MgZn2F6 (space group P-31m), at 4 GPa / DFT-r2SCAN / volume 11 Å³ per atom
Bi6TeO12 (space group R-3) / r2SCANh / volume 16 Å³ per atom
SrPdGaAl (space group R3m) / DFT-r2SCAN / volume 23 Å³ per atom
Nb2WAl3 (space group R-3m) / DFT-PBEsol / volume 16 Å³ per atom
CsZn4BiAs2 (space group P4/mmm), -1% uniaxial strain along [001] / PET-OMat-S (machine-learned potential) / volume 26 Å³ per atom
EuAu5Ga (space group I-4m2) / DFT-r2SCAN / volume 20 Å³ per atom
ZrNbMoPd (space group F-43m) / MACE-MPA-0 (machine-learned potential) / volume 18 Å³ per atom
NiAlGe (space group F-43m), +2.4% uniaxial strain along [110] / rev-vdW-DF2 / volume 15 Å³ per atom
vanadium(III) fluoride (space group Cmcm) / DFT-r2SCAN / volume 15 Å³ per atom [experiment: VF3 (R-3c): volume 12.95 Å³/atom (diffraction)]
Mo4SiCN2 (space group Pmm2) / DFT-HSE06 / volume 11 Å³ per atom
TlIn5S8 (space group Cm) / r2SCAN+rVV10 / volume 23 Å³ per atom
ScIn2N3 (space group P-3m1), -0.5% biaxial strain in the (0001) plane / DFT-PBEsol / volume 12 Å³ per atom
V4InGeC2 (space group P-6m2) / DFT-r2SCAN / volume 12 Å³ per atom
Cs2Al2Si3S10 (space group Fdd2) / r2SCAN+rVV10 / volume 27 Å³ per atom
inverse perovskite Ti3InN, -2.4% biaxial strain in the (111) plane / DFT-PBEsol / volume 14 Å³ per atom
CoIr (space group P2/m) / DFT-r2SCAN / volume 13 Å³ per atom
YZn2MoO6 (space group Pc) / DFT-r2SCAN / volume 12 Å³ per atom
HfCuIn (space group P63mc) / DFT-r2SCAN / volume 19 Å³ per atom
KTl2PO4 (space group Pmn21) / r2SCAN+rVV10 / volume 19 Å³ per atom
La2CuGaAl6 (space group P4mm) / PET-OMat-S (machine-learned potential) / volume 20 Å³ per atom
Ir3Zn (space group I4/mmm) / HISS+SOC / volume 14 Å³ per atom
Be5MgS4Te2 (space group P3m1) / MACE-MPA-0 (machine-learned potential) / volume 19 Å³ per atom
α-NaFeO2-type SrHfN2 (space group R-3m) / DFT-PBEsol / volume 14 Å³ per atom
Ti3MoGa2 (space group Cmmm) / WC / volume 15 Å³ per atom